Calculated properties

Ra2La2Cu2Ti2O11 (space group P4/mmm)
functional: r2SCAN+U
computed least direct gap: 1.48 eV
computed band gap with spin-orbit coupling: 1.07 eV

hexagonal YTc2 (space group P63/mmc)
functional: DFT (r2SCAN)
volume: 18 Å³/atom
experimental value: volume = 18.43 Å³/atom (diffraction)

monoclinic Cu2Pd3Se4 (space group P21)
functional: DFT (r2SCAN)
density: 7.56 g/cm³
cohesive energy: 3.65 eV/atom
states at Fermi level: 0.098 per eV per atom
experimental value: Cu2Pd3Se4 (jagueite, P21/c): density = 8.02 g/cm³ (natural, slightly Ag-bearing, X-ray density)

C13H22O (space group P-1)
functional: r2SCAN + spin-orbit coupling
valence spin splitting: 0.00 meV
valence spin splitting coefficient α: 0.00 eV Å
conduction spin splitting: 0.00 meV
conduction spin splitting coefficient α: 0.00 eV Å

monoclinic CsNa2Cl3·2H2O (space group C2/c)
functional: DFT (r2SCAN)
gap slope with pressure: 172 meV/GPa
computed gap slope with log volume: -3.54 eV
computed least direct gap slope with log volume: -3.37 eV
hydrostatic bulk modulus: 20.6 GPa

triclinic Sr5Ti5O13 (space group P-1)
functional: r2SCAN+U
shear modulus: 72 GPa
Young's modulus: 184 GPa

monoclinic Pr3ReO8 (space group P21/c)
functional: hybrid DFT (HSE06)
remark: 4f levels left out
computed band gap: 3.1 eV

Fm-3m Al(111) on Pm-3n Nb3Pt(111)
functional: r2SCAN+rVV10
work of separation: 4.14 J/m²
shortest distance across: 2.58 Å
contact potential: 0.0308 eV

monoclinic SrCa3Sn2O8 (space group Pm)
functional: rigid-ion Morse (force field)
shear modulus (Hill average): 60.67 GPa
Young's modulus (Hill average): 156.1 GPa
highest zone-centre vibration of the computed cell: 713.4 cm⁻¹
energy of mixing from Ca2SnO4 and Sr2SnO4 in the Pbam structure: 6.720 meV/atom
Poisson's ratio (Hill average): 0.287
longitudinal speed of sound in a polycrystal: 6.377 km/s

K3Na(SO3)2 (space group P-3m1)
functional: DFT (r2SCAN)
quadrupole coupling size (S): 31.8 MHz
highest NQR line (S): 15.9 MHz
field gradient Vzz (O): 12.1 ×10²¹ V/m²
field gradient's asymmetry (O): 0.08
quadrupole coupling size (O): 7.52 MHz
highest NQR line (O): 2.25 MHz

tetragonal Pd3Se2S (space group P42/mbc)
functional: r2SCAN shifted to the HSE06 gap
computed onset above band gap: 0.12 eV
onset of direct absorption at 10 per μm: 1.56 eV
direct absorption at 589 nm: 41 per μm
efficiency of an ideal solar cell 0.5 μm thick by direct absorption: 29.3 %

monoclinic Na2InCrS4 (space group P2/m)
functional: DFT (r2SCAN)
distance to the next valence band of its spin: 0.02 eV

cubic NaAu2 (space group Fd-3m), (111) slab
functional: DFT (r2SCAN)
work function: 3.5 eV

Sc7Ir2S2 (space group Imm2), 193Ir Mössbauer spectrum
functional: DFT (r2SCAN)
isomer shift against Ir metal (Ir): 2.67 mm/s

rhombohedral BiRh15(BO3)16 (space group R-3)
functional: B3LYP
volume: 9 Å³/atom

In2O3 (space group Pbca), at 300 K
functional: DFT (r2SCAN)
frequency below which heat is carried in 100 nm grains (50%): 79 cm-1
frequency below which heat is carried in 100 nm grains (90%): 183 cm-1

monoclinic Ag6In (space group C2/m)
functional: HISS
computed band gap: 0.0 eV

hexagonal Zr2NiAs2 (space group P63/mmc), holes
functional: r2SCAN + spin-orbit coupling
remark: The undoped crystal's own electrons and holes change the coefficient by 10 μV/K or more up to 10²¹ per cm³ at 300 K, up to 10²¹ at 600 K and up to 10²¹ at 900 K, and the second set's often at heavier doping and lower temperature too. Those values, of which some even have their sign reversed, hang on the overlap, and on giving electrons and holes the same relaxation time. r2SCAN can close a real gap. HSE06 gives these bands no gap
Seebeck coefficient at 900 K (doping 1e+18 per cm³): -37 μV/K
Seebeck coefficient at 900 K (doping 1e+19 per cm³): -37 μV/K
Seebeck coefficient at 900 K (doping 1e+20 per cm³): -35 μV/K

monoclinic Ag2InTe3 (space group Cc)
functional: r2SCAN+rVV10
elastic constant (C46): -2.6 GPa

monoclinic SrCuSbOSe2 (space group P21/m), electrons
functional: r2SCAN + spin-orbit coupling
remark: The undoped crystal's own electrons and holes change the coefficient by 10 μV/K or more up to 10¹⁸ per cm³ at 900 K, and the second set's often at heavier doping and lower temperature too. Those values hang on the gap, and on giving electrons and holes the same relaxation time. r2SCAN usually makes a gap too narrow. HSE06 gives these bands a gap of 1.78 eV
Seebeck coefficient at 600 K (doping 1e+18 per cm³): -586 μV/K
Seebeck coefficient at 600 K (doping 1e+19 per cm³): -388 μV/K
Seebeck coefficient at 600 K (doping 1e+20 per cm³): -194 μV/K
Seebeck coefficient at 600 K (doping 1e+21 per cm³): -47 μV/K

tetragonal ZrS (space group I41md), (103) slab, terminated by Zr over ZrS and, on the other side, terminated by S over ZrS
functional: DFT (r2SCAN)
mean surface energy: 1.62 J/m²
mean tensile surface stress averaged over directions: 1.8 N/m

tetragonal NaCu4Cd2Ga5 (space group P4/mbm), (210) slab
functional: DFT (r2SCAN)
surface energy: 0.7 J/m2

Ag3IrCl6F2 (space group C2/m)
functional: hybrid DFT (HSE06)
sizes of the largest moments within atomic spheres (Ir): 0.36 μB
sizes of the largest moments within atomic spheres (Ag): 0.31 μB
sizes of the largest moments within atomic spheres (F): 0.17 μB

orthorhombic LaCu3Ge (space group Cmcm)
functional: DFT (r2SCAN)
field gradient Vzz (La): -2.84 ×10²¹ V/m²
field gradient's asymmetry (La): 0.37
quadrupole coupling size (La): 14.2 MHz
highest NQR line (La): 2.99 MHz
field gradient Vzz (Ge): -5.49 ×10²¹ V/m²
field gradient's asymmetry (Ge): 0.83